C2H10N2O6P2Zn2 (P21/c), point defect V_H, site 4e at 0.14 0.58 0.93 by r2SCAN+rVV10 with HSE06 band edges (remark: further charges may be stable) → number of unpaired spins in charge state +1 0.00, number of unpaired spins in charge state 0 1, number of unpaired spins in charge state -1 0.00
MgSeO4 (Pnma) by r²SCAN → electronic dielectric constant 2.78, ε_ion 4.94, optical refractive index 1.67, birefringence 0.013, reflectance in the transparent region below the gap 0.063, electronic part of the polarisability (αel) 6.64 Å³ per formula unit
interstitial Ni at the SiO2/Si(001) interface, abrupt model, 1.69×10¹⁴ per cm² by HSE (remark: an idealized interface; this method failed its lab check) → energy change on moving the impurity from bulk silicon to the interface -0.08 eV, upward shift of the SiO2 band edges relative to silicon caused by the dopant -0.01 eV
Fe7P4 (iron phosphide) (P-6m2) by r²SCAN → plasma frequency ωp 0.98 eV, rms electron group velocity at EF 1.16 ×10⁵ m/s, λ × ρ0 64.7 ×10⁻¹⁶ Ω m², lowest Drude plasma frequency 0.89 eV, ωp,max 1.02 eV, ρλ product along the best axis 59.3 ×10⁻¹⁶ Ω m²
CeOS2Sb (P21/m) by r2SCAN+rVV10 → plasma frequency ωp 1.95 eV, rms electron group velocity at EF 1.99 ×10⁵ m/s, λ × ρ0 55.6 ×10⁻¹⁶ Ω m², lowest Drude plasma frequency 0.19 eV, ωp,max 2.82 eV, ρλ product along the best axis 28.6 ×10⁻¹⁶ Ω m²
NiAg6Al (P4/mmm) by GGA-PBEsol → enthalpy of formation 0.04 eV per atom
Ca9CdO10 (C2/m), interstitial Ca by DD-RSH-CAM (remark: further charges may be stable) → transition level ε(2+/0) measured from the VBM 5.24 eV, transition level ε(2+/0) measured down from the CBM 1.26 eV
Ho4RhIn intermetallic (F-43m) by r²SCAN → CIE L* 75, colour parameter a* -1, CIE b* -7, CIE 1976 a,b chroma 7
Ge2Sc2Te5 (Pm) by r2SCAN+rVV10 → enthalpy of formation -0.78 eV per atom
PtSe (platinum selenide) (P42/mmc), p-type conduction by r2SCAN with spin–orbit coupling (remark: The undoped crystal's own electrons and holes change the coefficient by 10 μV/K or more up to 10¹⁸ per cm³ at 300 K, up to 10¹⁹ at 600 K and up to 10²⁰ at 900 K, and the second set's often at heavier doping and lower temperature too. Those values hang on the gap, and on giving electrons and holes the same relaxation time. r2SCAN usually makes a gap too narrow. HSE06 gives these bands a gap of 1.07 eV) → S (300 K, doping 1e+18 cm⁻³) 597 μV K⁻¹, S (300 K, doping 1e+19 cm⁻³) 444 μV K⁻¹, S (300 K, doping 1e+20 cm⁻³) 253 μV K⁻¹, S (300 K, doping 1e+21 cm⁻³) 99 μV K⁻¹
LiRh2Be2 intermetallic (P4/mbm) by r²SCAN → enthalpy of formation -0.52 eV per atom
Y6Mg23Ru (Fm-3m) by r²SCAN → average Bader charge of Y 1.37 e, average Bader charge of Mg -0.23 e, average Bader charge of Ru -2.86 e
Fe3VSe4 (iron vanadium selenide) (P-4) by r2SCAN shifted to the HSE06 gap → refractive index at 589 nm (E ⊥ c) 4.03, refractive index at 589 nm for light polarized along c 4.38
Y2Ni4AgGe3 (yttrium nickel silver germanide) (P-4m2) by r²SCAN → ε1 at 633 nm -4.6, imaginary part of the dielectric constant at a wavelength of 633 nm 17
antifluorite Li2Te (Fm-3m) by r²SCAN → lowest zone-center optical phonon frequency (negative if imaginary) 251.0 cm⁻¹, mean electronic dielectric constant ε∞ 4.558, orientationally averaged refractive index in the long-wavelength limit 2.135, signed birefringence (nε − nω) 0.000
orthorhombic strontium plumbate (Pnma) by HSE → computed band gap Eg 1.38 eV [expt.: band gap 1.76 eV (optical)]
Sr3ScP3 (strontium scandium phosphide) (Pnma) by r2SCAN+rVV10 → average on-site IFC (Sr) 74 N/m, average on-site IFC (Sc) 156 N/m, average on-site IFC (P) 98 N/m
InGa3Al4N8 (P3m1) by GLLB-SC → computed Eg^dir 2.596 eV
cubic cesium tin chloride (Pm-3m) by LAK → enthalpy of formation -1.71 eV per atom
cubic Sc2O3 (Ia-3), interstitial H next to interstitial H by PBE0 → transition level ε(2+/0) measured from the VBM 3.83 eV, transition level ε(0/2-) measured from the VBM 4.47 eV
HfCuGaAl intermetallic (Pmmm) by r²SCAN → enthalpy of formation -0.40 eV per atom
YBiSe3 (yttrium bismuth selenide) (P21/m), point defect F_Se, site 2e at 0.98 0.25 0.66 by r2SCAN+rVV10 with HSE06 band edges (remark: further charges may be stable) → number of unpaired spins in charge state +1 0.00, number of unpaired spins in charge state 0 1
GdPtP (P-6m2), (0001) surface, ending in half a plane of Gd over PtP by r²SCAN → E_vac − EF 2.71 eV
HfZrAu intermetallic (I4mm) by r²SCAN → reflectance at 450 nm 56 %, reflectance at 550 nm 55 %, reflectance at 633 nm 52 %, reflectance at 650 nm 50 %
BiPb2SbTe5 (P1), on the lattice of Sn2BiSbTe5 by HSE → computed Eg^dir 0.661 eV
AlGeO5Y (Pbam), electron transport by HSE06 with spin–orbit coupling → S (300 K, doping 1e+18 cm⁻³) -398 μV K⁻¹, S (300 K, doping 1e+19 cm⁻³) -209 μV K⁻¹, S (300 K, doping 1e+20 cm⁻³) -67 μV K⁻¹
LaScZn4 intermetallic (F-43m), neutral point defect Sc_La, 24-atom cell by rev-vdW-DF2 → N(E) within ~0.4 eV of EF 0.800 states/eV per atom
SrAu6Ge2 (strontium gold germanide) (C2/m) by r²SCAN → reflectance at 450 nm 53 %, reflectance at 550 nm 59 %, reflectance at 633 nm 63 %, reflectance at 650 nm 63 %
FrLuPo2 (R-3m) by r2SCAN shifted to the HSE06 gap with spin–orbit coupling → computed blueshift of the absorption onset from the bandgap 0.38 eV, photon energy hν at the 10 per micron onset of direct absorption 1.91 eV, 589 nm absorption coefficient due to k-conserving transitions 24 per μm, limiting efficiency of a 0.5-micrometre-thick solar cell based on the direct absorption spectrum 19.3 %
cesium tetrabromopalladate(II) (Cs2PdBr4) (P4/mmm) by r2SCAN+rVV10 → average QTAIM atomic volume of Cs 38.1 Å3, average QTAIM atomic volume of Pd 25.8 Å3, average QTAIM atomic volume of Br 38.9 Å3
BBaFO3Zn (P-6), 1s core orbital of fluorine by HSE → core-electron binding energy (CEBE) measured from the VB top 680.78 eV
barium metaniobate (BaNb2O6) (Pbam), (010) face, terminated by half a plane of Ba over O by r²SCAN → Ba surface-atom displacement along the outward normal, referenced to the slab center -0.63 Å